Measurements on NpSe (Fm-3m) find an ordered moment of 1.3 μB (for Np).
Q: What does MS1 give for B2 neptunium monoselenide?
A: The density of electronic states g(E) within roughly 0.2 eV on either side of the Fermi level is 2.602 states/eV per atom, the mean Fermi speed is 1.075 10⁵ m/s, the electron spin polarization in an energy window around E_F is 95.31 % and the maximum spin magnetic moment on a single atom is 4.486 μB.

Task: estimate the r2SCAN+rVV10 result for the (110) surface of Al2SbAs (Pmn21).
Answer: surface energy σ 0.73 J/m^2

Task: estimate the r2SCAN result for triclinic Ti11Ba4O26 (P1, #1) (remark: signs depend on the cell's orientation).
Answer: piezoelectric matrix element d11 (strain-charge form) 1.3 pC/N, piezoelectric matrix element d12 (strain-charge form) 0.9 pC/N, piezoelectric matrix element d13 (strain-charge form) -0.2 pC/N, piezoelectric matrix element d14 (strain-charge form) -1.1 pC/N, piezoelectric matrix element d15 (strain-charge form) -1.6 pC/N and piezoelectric matrix element d16 (strain-charge form) -10.7 pC/N

Task: estimate the HSE06 result for trigonal In2B4As3Bi3 (P3m1, #156).
Answer: calculated electronic band gap 0.00 eV